Calculations on Pm-3m Ca3BiN(110) on P212121 Ag2GeO3(001) with r2SCAN+rVV10 yield a work of separation of 3.12 J/m² and a shortest distance across of 2.23 Å.
With r2SCAN meta-GGA, we obtain for the CaAu<sub>5</sub>/AlGaN<sub>2</sub>(0001) interface an interface energy of 0.90 J/m².
Calculations on the In<sub>0.375</sub>Al<sub>0.625</sub>P<sub>0.9375</sub>Sb<sub>0.0625</sub>/Hg<sub>0.3125</sub>Zn<sub>0.6875</sub>S<sub>0.4375</sub>Te<sub>0.5625</sub> heterojunction grown on In<sub>0.3125</sub>Ga<sub>0.6875</sub>As(110) with HSE06 + SOC yield a hole barrier from the first layer into the second of -0.253 eV, a calculated first layer's gap of 1.83 eV and a calculated second layer's gap of 1.18 eV.
With r2SCAN meta-GGA, we obtain for Sr<sub>3</sub>AuSi<sub>2</sub> [Pnma] an electrons per atom (filled shells, Au 5d) of 9.7, a band centre from the Fermi level (filled shells, Au 5d) of -4.85 eV, an electrons per atom (filled shells, Si 3p) of 3.9 and a band centre from the Fermi level (filled shells, Si 3p) of -1.25 eV.
With r2SCAN meta-GGA, we obtain for ZrPdCuZn [F-43m] a colour CIELAB (L*) of 68, a colour CIELAB (a*) of -5, a colour CIELAB (b*) of -1 and a colour CIELAB (C*) of 5.
With r2SCAN+U+rVV10, we obtain for UVCl<sub>6</sub> [C2/m] a mean Bader basin volume (U) of 18.9 Å³, a mean Bader basin volume (V) of 11.0 Å³ and a mean Bader basin volume (Cl) of 29.6 Å³.
With r2SCAN meta-GGA, we obtain for hexagonal perovskite Ba<sub>5</sub>Ta<sub>4</sub>O<sub>15</sub> (ε<sub>biax</sub> = +3% in the (0001) plane) a volume of 14.9 Å³ per atom. Experimentally, unstrained Ba5Ta4O15 (P-3m1) has a volume of 14.29 Å³/atom (298 K, diffraction).
With DFT (PBEsol), we obtain for KTaAs<sub>2</sub> [I-42d] (ε<sub>biax</sub> = -0.8% in the (001) plane) a volume of 33.2 Å³ per atom.
With a thermal average over PBEsol's bands (fitted to HSE06's), we obtain for gamma-copper monobromide an electrons' conductivity mass on HSE06's bands of 0.246 mₑ.
Calculations on Hf<sub>2</sub>ZrTiN [P4/mmm] with r2SCAN meta-GGA yield an absorption of a small sphere in water (400 to 700 nm) of 14 μm²/μm³ and an absorption of a small sphere in water (700 to 1350 nm) of 5.8 μm²/μm³.
With r2SCAN meta-GGA, we obtain for Rb<sub>2</sub>PbZnO<sub>4</sub> [I-4] a volume of 18.4 Å³ per atom.
With r2SCAN meta-GGA, we obtain for BaPrNpO<sub>6</sub> [P-31c] (remark: 4f levels left out) a calculated least direct gap of 1.51 eV, a calculated band gap with spin-orbit coupling of 1.13 eV and a calculated least direct gap with spin-orbit coupling of 1.15 eV.